Gallium
Electron affinity: 0.30 eV

Krypton
Electron affinity: no stable anion

Nickel
Electron affinity: 1.16 eV

Uranium
Electron affinity: 0.31 eV

Antimony
Electron affinity: 1.05 eV

Dysprosium
Electron affinity: 0.015 eV